Calculated properties

* Ti4VAl3 [Pmma]: r2SCAN average volume per atom 16.2 Å3/atom
* CaMnO3 [R-3]: r2SCAN+U average volume per atom 11.5 Å3/atom
* BaRuN3 [Cmcm]: PBEsol average volume per atom 15.7 Å3/atom
* TlPF6 [R-3m]: PET-MAD-S 1.6 (machine-learned potential) average volume per atom 14.8 Å3/atom [measured: TlPF6 (Pa-3): volume 15.64 Å³/atom (diffraction)]
* AlPt2In [Cmcm]: LDA average volume per atom 16.9 Å3/atom
* La3Rh2Ag2Si4 [Immm]: r2SCAN average volume per atom 20.6 Å3/atom
* NbMoCu6 [P4/mmm]: r2SCAN average volume per atom 12.8 Å3/atom
* SrMg11Ni [C2/m]: r2SCAN average volume per atom 23.1 Å3/atom
* NaInO2 [R-3m]: r2SCAN average volume per atom 12.4 Å3/atom
* Mg4Al [Immm]: LDA average volume per atom 20.5 Å3/atom
* SiP [R-3m], +2% biaxial strain parallel to (0001): r2SCAN+D3(BJ) average volume per atom 20.8 Å3/atom [measured: unstrained SiP (Cmc21): volume 20.64 Å³/atom (293 K, diffraction)]
* Rb4KI5 [Immm]: PET-OMat-S+D3(BJ) (machine-learned potential) average volume per atom 47.9 Å3/atom
* In2SeS [P1]: r2SCAN+D3(BJ) average volume per atom 25.4 Å3/atom
* CsRuClO6 [P-1]: r2SCAN average volume per atom 19.2 Å3/atom
* Ag2CdSiSeTe3 [P1], P1 order with 42% unlike pairs: HSE06 average volume per atom 30.2 Å3/atom
* Nb2PtZn [Pmmm]: r2SCAN average volume per atom 16.0 Å3/atom
* ScAsS [P4/nmm]: r2SCAN average volume per atom 18.2 Å3/atom
* Mg4LaSi3 [P4/mmm]: mBEEF average volume per atom 21.0 Å3/atom
* Sr2Cu3GaAl4 [P-4m2]: r2SCAN average volume per atom 19.5 Å3/atom
* Ta2Rh2GaSb [I-42d]: r2SCAN average volume per atom 18.5 Å3/atom
* KTl2Cu2F7 [I4/mmm]: r2SCAN average volume per atom 15.1 Å3/atom
* La2HgC2 [C2/c]: r2SCAN average volume per atom 22.6 Å3/atom
* KAgSe [P4/nmm]: r2SCAN+rVV10 average volume per atom 25.4 Å3/atom [measured: volume 25.84 Å³/atom (diffraction)]
* Ca2YTe3 [P4/nmm]: r2SCAN+rVV10 average volume per atom 30.7 Å3/atom
* WAs2 [Cmc2_1]: PBEsol average volume per atom 16.8 Å3/atom
* BaMgZn2 [R3m]: PBEsol average volume per atom 26.4 Å3/atom
* SnWO5 [C2], +3% uniaxial strain along [010]: PBEsol average volume per atom 12.1 Å3/atom
* FeTi3(PO4)6 [R3]: r2SCAN+U average volume per atom 13.6 Å3/atom
* Ca3InN [Pm-3m]: r2SCAN average volume per atom 23.9 Å3/atom
* WV3P4 [Pm]: PET-OMat-S (machine-learned potential) average volume per atom 13.7 Å3/atom
* La2PtCuGe2 [P-6m2]: r2SCAN average volume per atom 22.7 Å3/atom
* LiZn5V5O17(SO4) [P1]: r2SCANh average volume per atom 11.8 Å3/atom